First-principles data

We ran DFT-r2SCAN on Zr4ON3 [Cmmm] and found that its vib. entropy (50 K) is 6.4 J/(mol K), its vib. entropy (100 K) is 37.6 J/(mol K), its vib. entropy (200 K) is 107.2 J/(mol K), its vib. entropy (298 K) is 166.4 J/(mol K), its vib. entropy (600 K) is 290.4 J/(mol K) and its vib. entropy (1000 K) is 388.8 J/(mol K). We ran PBEsol+DMFT on SrRuTeO₆ [P3̄1m, no. 162] and found that its Sommerfeld constant is 22.059 mJ/(mol K²). We ran DFT-r2SCAN on BaSrAu [Pbca, no. 61] and found that its energy above hull (E_hull) is 11 meV/atom, its cohesive energy E_c is 2.99 eV per atom, its density of states at the Fermi level is 0.92 per eV per atom, its Sommerfeld constant without mass enhancement is 6.51 mJ/(mol K²), its theoretical density is 5.75 g/cm^3 and its ΔH_f (incl. SOC) is -0.569 eV per atom. When amorphous 95SiO₂-5GeO₂ (mol%) is calculated with r2SCAN+rVV10 (remark: a learned potential made the glass; the cells have voids), the vibrational entropy at 300 K is 1.71 k_B per atom and the zero-point energy per atom is 104 meV/atom. We ran DFT-r2SCAN on CeIrAl4Si2 [P4/mmm] and found that its energy above hull (E_hull) is 0.0 meV/atom, its cohesive energy E_c is 5.05 eV per atom, its density of states at the Fermi level is 0.31 per eV per atom, its Sommerfeld constant without mass enhancement is 5.84 mJ/(mol K²), its theoretical density is 5.73 g/cm^3 and its ΔH_f (incl. SOC) is -0.696 eV per atom. Measurements on it find a Sommerfeld coefficient of 50 mJ/(mol K²) (down to 0.1 K, from the heat capacity). When Cu2AuAl [I4/mmm] is calculated with DFT-r2SCAN, the energy above hull (E_hull) is 0.0 meV/atom, the cohesive energy E_c is 3.94 eV per atom, the density of states at the Fermi level is 0.27 per eV per atom, the Sommerfeld constant without mass enhancement is 2.52 mJ/(mol K²), the theoretical density is 10.72 g/cm^3 and the ΔH_f (incl. SOC) is -0.258 eV per atom. When Sr₄ZnGa₃ [Imm2, no. 44] is calculated with DFT-r2SCAN, the energy above hull (E_hull) is 42 meV/atom, the cohesive energy E_c is 2.54 eV per atom, the density of states at the Fermi level is 0.90 per eV per atom, the Sommerfeld constant without mass enhancement is 16.88 mJ/(mol K²) and the theoretical density is 4.17 g/cm^3. When TiV2C [P4/nmm] (double counting: fixed, bands: r2scan, kelvin: 600) is calculated with r2SCAN+DMFT at 600 K with a fixed double counting, the magnetic-ion character at the poorer band edge in DMFT, set to 0 if gapless or if a wide band determines the gap is 0.00 % and the electronic heat capacity coefficient by DMFT is 10.4 mJ/(mol K²). We ran PBEsol+DMFT on CrAl [Cmcm, no. 63] and found that its Sommerfeld constant is 12.124 mJ/(mol K²). We ran PBEsol+DMFT on LaCo [P6₃/mmc, no. 194] ((0001) plane strained biaxially by -0.5%) and found that its Sommerfeld constant is 16.568 mJ/(mol K²). When TaNbGaB [P3̄m1, no. 164] is calculated with DFT-r2SCAN, the energy above hull (E_hull) is 116 meV/atom, the cohesive energy E_c is 6.39 eV per atom, the density of states at the Fermi level is 0.22 per eV per atom, the Sommerfeld constant without mass enhancement is 2.08 mJ/(mol K²), the theoretical density is 9.82 g/cm^3 and the ΔH_f (incl. SOC) is -0.543 eV per atom. When V₂Mn₃Ge₂ [R3m, no. 160] is calculated with DFT-r2SCAN, the energy above hull (E_hull) is 84 meV/atom, the cohesive energy E_c is 4.01 eV per atom, the density of states at the Fermi level is 0.60 per eV per atom, the Sommerfeld constant without mass enhancement is 9.80 mJ/(mol K²) and the theoretical density is 6.60 g/cm^3. We ran DFT-r2SCAN on LaIr2Si [I41/amd] and found that its energy above hull (E_hull) is 0.0 meV/atom, its cohesive energy E_c is 6.79 eV per atom, its density of states at the Fermi level is 0.33 per eV per atom, its Sommerfeld constant without mass enhancement is 3.16 mJ/(mol K²), its theoretical density is 12.06 g/cm^3 and its ΔH_f (incl. SOC) is -1.054 eV per atom. We ran DFT-r2SCAN on BaCu(CO₃)F₂ [Pbcm, no. 57] and found that its molar heat capacity at constant volume at 50 K is 36.0 J/(mol K), its molar heat capacity at constant volume at 100 K is 80.0 J/(mol K), its molar heat capacity at constant volume at 200 K is 124.0 J/(mol K), its molar heat capacity at constant volume at 298 K is 145.6 J/(mol K), its molar heat capacity at constant volume at 600 K is 176.0 J/(mol K) and its molar heat capacity at constant volume at 1000 K is 188.8 J/(mol K). We ran DFT-r2SCAN on RuSi4P4 [P1] and found that its vib. entropy (50 K) is 4.5 J/(mol K), its vib. entropy (100 K) is 29.7 J/(mol K), its vib. entropy (200 K) is 100.8 J/(mol K), its vib. entropy (298 K) is 165.6 J/(mol K), its vib. entropy (600 K) is 305.1 J/(mol K) and its vib. entropy (1000 K) is 414.9 J/(mol K). When AsTeSe₃ [P2₁/m, no. 11] is calculated with r2SCAN+rVV10, the energy above hull (E_hull) is 87 meV/atom, the cohesive energy E_c is 2.72 eV per atom, the density of states at the Fermi level is 0.20 per eV per atom, the Sommerfeld constant without mass enhancement is 2.35 mJ/(mol K²), the theoretical density is 5.56 g/cm^3 and the ΔH_f (incl. SOC) is 0.013 eV per atom.